[HISS] orthorhombic MoCoPt2 (Pmm2), parallel (FM) spin order: calculated band gap = 0.0 eV
[HSE06] PdZrF6 (Fm-3m): calculated band gap = 4.5 eV
[HISS] rhombohedral KBa2TlI6 (R3): calculated band gap = 5.0 eV
[HSE06] trigonal KRuIrO6 (P312): calculated band gap = 1.4 eV
[HSE06] SrTe2 (I4/mcm): calculated band gap = 0.9 eV
[r²SCAN+U] monoclinic InTiF4 (C2/c): calculated band gap = 1.8 eV
[LDA] GaAl5P3As3 (P3m1): calculated band gap = 1.3 eV
[HSE06] tetragonal LaNi2Si2N (P4/mmm): calculated band gap = 0.0 eV
[HSE06] monoclinic Sc2Ti2O7 (C2/m): calculated band gap = 5.4 eV
[HSE06] CsCl-type silver chloride: calculated band gap = 2.0 eV; vs experimental value: AgCl (phase not stated): band gap = 3.3 eV (single crystal, 4.2 K, indirect)
[HSE06] Bi2O2(TeO3) (Aem2): calculated band gap = 3.1 eV; vs experimental value: band gap = 3.21 eV
[r²SCAN+rVV10] rhombohedral CoPt3O8 (R-3m): calculated band gap = 0.5 eV